Calculated properties

At the DFT (r2SCAN) level, CeYPaO<sub>6</sub> (Cmmm) shows a V/N of 13 Å³ per atom.
At the DFT (PBEsol) level, InAlSe2 (C2/c) shows a V/N of 25 Å³ per atom.
According to rev-vdW-DF2, Sb<sub>6</sub>Te<sub>13</sub> (P-3m1) has a V/N of 33 Å³ per atom.
According to DFT (r2SCAN), PdAgSn<sub>6</sub> (R-3) has a V/N of 25 Å³ per atom.
According to SevenNet-l3i5 (machine-learned potential), MgCdSn2As4 (I-4) has a V/N of 29 Å³ per atom.
According to DFT (PBEsol), In3Al2Sb2As3 (Imm2) has a V/N of 28 Å³ per atom.
Measurements on MnF3 (C2/c) find a volume of 12.55 Å³/atom (diffraction). According to r²SCAN+U, MnF3 (P21/c) has a V/N of 13 Å³ per atom.
When BaLaI4 (C2/c) is measured, the volume is 40.71 Å³/atom (diffraction). At the r²SCAN+rVV10 level, BaLaI<sub>4</sub> (C2/c) shows a V/N of 41 Å³ per atom.
According to MACE-MPA-0 (machine-learned potential), MgTaRh<sub>2</sub> (Fm-3m) has a V/N of 16 Å³ per atom.
At the DFT (PBEsol) level, ordered Ga<sub>0.5</sub>Al<sub>0.5</sub>N (R-3m) (+0.8% uniaxial strain along [11-20]) shows a V/N of 9 Å³ per atom.
According to r²SCAN+rVV10, AsP5 (Cm) has a V/N of 21 Å³ per atom.
At the HSE06+D3 level, SnH2F2 (C2/c) (remark: doubtful: it relaxed to a cell whose proportions differ from the given one's by over 8%) shows a V/N of 15 Å³ per atom.
According to DFT (r2SCAN), BaVNiP<sub>2</sub> (I-4m2) (+1.6% biaxial strain in the (110) plane) has a V/N of 20 Å³ per atom.
According to MACE-MPA-0 (machine-learned potential), ordered ZnS<sub>0.5</sub>Se<sub>0.5</sub> (Cm) (+1% uniaxial strain along [100]) has a V/N of 22 Å³ per atom.
In the lab, Al6(BO3)5F3 (P63/m) shows a volume of 8.94 Å³/atom (diffraction). At the DFT (r2SCAN) level, jeremejevite (Al<sub>6</sub>(BO<sub>3</sub>)<sub>5</sub>F<sub>3</sub>) shows a V/N of 9 Å³ per atom.
At the r²SCAN+rVV10 level, Sc<sub>2</sub>H<sub>2</sub>BrCl<sub>3</sub> (P3m1) shows a V/N of 17 Å³ per atom.
At the PET-OMat-S+D3(BJ) (machine-learned potential) level, In<sub>2</sub>GaBP<sub>4</sub> (Pmm2) shows a V/N of 20 Å³ per atom.
At the DFT (r2SCAN) level, Sr<sub>6</sub>PdAu<sub>2</sub> (Pnnm) shows a V/N of 41 Å³ per atom.
According to DFT (r2SCAN), AmZnPO (R-3m) has a V/N of 17 Å³ per atom.
At the PET-OMat-S (machine-learned potential) level, Y3RhZn2 (P4/mmm) shows a V/N of 22 Å³ per atom.
At the PET-OMat-S (machine-learned potential) level, TaPd (P4/nmm) (+3% biaxial strain in the (001) plane) shows a V/N of 17 Å³ per atom.
According to PET-OMAD-S (machine-learned potential), In2AlBAs4 (Amm2) (at 3 GPa) has a V/N of 22 Å³ per atom.
In the lab, Ag3Hf2F14 (C2/m) shows a volume of 14.76 Å³/atom (diffraction). At the DFT (r2SCAN) level, Ag3Hf2F14 (P-1) shows a V/N of 15 Å³ per atom.
At the DFT (r2SCAN) level, La3ZnAlS7 (P63, No. 173) shows a V/N of 23 Å³ per atom.